DFT results

With DFT-r2SCAN, we obtain for BaMn6Fe2Ga2As2 (space group I4/mmm) a maximum magnetic moment on an individual atom of 3.57 Bohr magnetons, a μ_0M_s of 0.00 T, an abs(P(EF)) of 0.00 % and a min(E_non-FM) − EFM of -24 meV per magnetic atom. Calculations on ordered MgTe₀.₈S₀.₂ (space group I-4m2, no. 119) with r²SCAN+rVV10 yield an average Bader charge of Mg of 1.62 e, an average Bader charge of Te of -1.60 e and an average Bader charge of S of -1.70 e. Calculations on Cs₈HBr₄Cl₃ (space group R-3m, no. 166) with r²SCAN+rVV10 yield a volume of 43.3 A^3/atom. Calculations on Al₄P₂AsSb (space group Pmm2, no. 25) (at a pressure of 1 GPa) with DFT-r2SCAN yield a lowest Γ-point phonon frequency excluding acoustic modes (imaginary reported as negative) of 75.45 cm-1, a direction-averaged lattice contribution to the thermal conductivity at 300 K of 39.90 W m⁻¹ K⁻¹ and a lattice thermal conductivity (κxx + κyy + κzz)/3 at 300 K with one isotope per element of 40.58 W m⁻¹ K⁻¹. Calculations on PdP2 (space group C2/c) (at 300 K) with DFT-r2SCAN yield a lattice contribution to the thermal conductivity along a within one grain of size 100 nm of 12 W m⁻¹ K⁻¹, a single-grain lattice thermal conductivity κl (b axis, 100 nm grain) of 18 W m⁻¹ K⁻¹ and a lattice thermal conductivity along the c axis within a single 100 nm grain of 19 W m⁻¹ K⁻¹. With DFT-r2SCAN, we obtain for AgLuSi (space group P-62m, no. 189) a TCR at 300 K of 0.37 % per K, a ρ(77 K) of 10 μΩ-cm, a resistivity of a 8 nm nanowire along the most favorable of the three axes at 300 K of 65 μΩ-cm, a current-weighted MFP at 300 K of 13 nm, a Drude lifetime τD at T = 300 K of 32 fs and a carrier thermal conductivity at 300 K according to the Wiedemann–Franz law of 11 W m⁻¹ K⁻¹. Calculations on brucite magnesium hydroxide with r²SCAN+rVV10 yield a Pugh ratio (K/G) of 1.33, a longitudinal speed of sound of 7.02 km/s, a shear wave velocity of 4.30 km/s, an average sound velocity of 4.75 km/s, a Debye temperature TD of 711 K and a κ_min of 2.2 W m⁻¹ K⁻¹. When it is measured, the longitudinal speed of sound is 6.33 km/s (Brillouin elastic constants) and the transverse speed of sound is 3.749 km/s (Brillouin elastic constants). With DFT-r2SCAN, we obtain for HfNi9Ge2 (space group P4/mmm) an optical dielectric constant (real part, 633 nm) of -11 and an optical dielectric constant (imaginary part, 633 nm) of 26. Calculations on Ca(OH)2 on SbI3 with r²SCAN+rVV10 with HSE06 band edges (remark: this method failed a lab check: barrier for holes) yield a barrier height for holes going from SbI₃ to Ca(OH)₂ of -0.308 eV. Calculations on Zn₃CuNi₂Hf₃ (space group P-62m, no. 189) with DFT-r2SCAN yield a DOS(EF) (with SOC) of 0.62 per eV per atom and a cohesion energy calculated with SO coupling of 4.36 eV/atom. Calculations on BaBiBSe4 (space group P21/m) with r²SCAN+rVV10 yield a formation energy from the elements of -0.91 eV/atom. Calculations on SnIn₄Te₅ (space group I4/mmm, no. 139) with r²SCAN+rVV10 yield an interband contribution to ε2 at 3 eV of 17 and an interband contribution to ε2 at 5 eV of 5.6. With DFT-PBEsol, we obtain for ZnMgSSe (space group R3m, no. 160) a lowest Γ-point phonon frequency excluding acoustic modes (imaginary reported as negative) of 38.24 cm-1, an average electronic part of the relative permittivity of 5.570, a direction-averaged n(0) of 2.360 and an extraordinary minus ordinary refractive index of -0.054. Calculations on chromium incorporated on the zinc sublattice in zinc tungstate (space group P2/c, no. 13) with r²SCAN with HSE06 band edges (remark: further charges may be stable) yield an ε(+4/+3) − Ev of 0.48 eV, an Ec − ε(+4/+3) of 3.90 eV, an ε(+3/+2) − Ev of 0.86 eV, an Ec − ε(+3/+2) of 3.53 eV, an ε(+2/+1) − Ev of 1.26 eV and an Ec − ε(+2/+1) of 3.13 eV. With r²SCAN+U, we obtain for lithium manganese oxide (space group C2/m, no. 12) a B0 of 132 GPa. Measurements on LiMn2O4 (cubic spinel, Fd-3m) find a bulk modulus of 119 GPa (powder, 300 K, high-pressure synchrotron XRD). With r²SCAN+U+rVV10 shifted to the HSE06 gap, we obtain for LiMoBr6 (space group C2/m) a refractive index at 589 nm for light polarized along b of 1.59, a n(589 nm) nearly ⊥ bc of 2.14 and a refractive index n for 589 nm light polarised at 4° to the c axis of 2.79.